Simulation summary

With r²SCAN, we obtain for Hf2Co7 in C2/m (no spin) a density of 11.66 g/cm³, a cohesive energy of 5.06 eV per atom and a density of states at the Fermi level of 1.472 per eV per atom.
Calculations on Tc2Ir3Pt in Amm2 with r²SCAN yield a density of 18.75 g/cm³, an energy relative to competing phases of 44 meV/atom, a cohesive energy of 6.79 eV per atom and a density of states at the Fermi level of 0.74 per eV per atom.
With PET-OMAD-S (machine-learned potential), we obtain for AlCuIr2 in P4/mmm an E_f of -0.35 eV per atom.
With r2SCAN linear response, Monte Carlo, we obtain for Nd2NiO4 in I4/mmm an AFM transition temperature T_N from linear-response Jij of 278 K. In the lab, Nd2NiO4 (Cmce) shows a Néel temperature of 320 K (for Ni, roughly, of the Ni moments, by neutron diffraction, on a polycrystal).